As measured, Ba (Im-3m, 2 atoms per cell, 5 K, diffraction) is found to have a volume of the unit cell of 125 Å³. Tb2O3 (C-type cubic bixbyite, Ia-3, 80 atoms per cell, 300 K, powder XRD) was studied experimentally, and its volume of the unit cell equals 1240 Å³.